orthorhombic ordered Mg₀.₆₂₅Zn₀.₃₇₅ (Cmmm) / r2SCAN / mean atomic volume 18.5 Å³ per atom
tetragonal LaPd₂P₂ (P4/nmm) / r2SCAN / mean atomic volume 18.0 Å³ per atom
ScAlSi2 (I-4m2) / r2SCAN / mean atomic volume 15.7 Å³ per atom
tetragonal PtCu₃ (P4/nmm), -1.2% equibiaxial strain in (001) / PET-MAD-S 1.6 (machine-learned potential) / mean atomic volume 12.5 Å³ per atom
Ti3VMo (C2/m) / r2SCAN / mean atomic volume 16.1 Å³ per atom
C10H18Br2N4S2Sn (P-1), -1.2% uniaxial strain along [010] / PET-MAD-S 1.6+D3(BJ) (machine-learned potential) / mean atomic volume 11.2 Å³ per atom [measured: unstrained C10H18Br2N4S2Sn (P-1): volume 11.75 Å³/atom (293 K, diffraction)]
orthorhombic LiAgSe (Fddd) / r2SCAN / mean atomic volume 21.4 Å³ per atom
In5AlN3Sb3 (Amm2) / r2SCAN / mean atomic volume 20.9 Å³ per atom
Co4InNi (P-6m2) / HSE06 (remark: doubtful) / mean atomic volume 14.1 Å³ per atom
orthorhombic Zr₃ZnP (Cmcm) / HSEsol (remark: doubtful: it relaxed to a cell whose proportions differ from the given one's by over 8%) / mean atomic volume 19.6 Å³ per atom
cubic NaSc₃C (Pm-3m), NM calculation / r2SCAN / mean atomic volume 20.5 Å³ per atom
Pb2CGe (P63mc) / LAK / mean atomic volume 27.0 Å³ per atom
triclinic Cu₂InAlSeS₃ (P1) / HISS / mean atomic volume 20.6 Å³ per atom
In2Al3As2Sb3 (Imm2) / LDA / mean atomic volume 27.9 Å³ per atom
orthorhombic Nb₂MoCr (Imma) / r2SCAN / mean atomic volume 15.8 Å³ per atom
CsPbI2Br (Pnma) / r2SCAN / mean atomic volume 46.1 Å³ per atom [measured: CsPbI2Br (P21/m): volume 48.16 Å³/atom (295 K, diffraction)]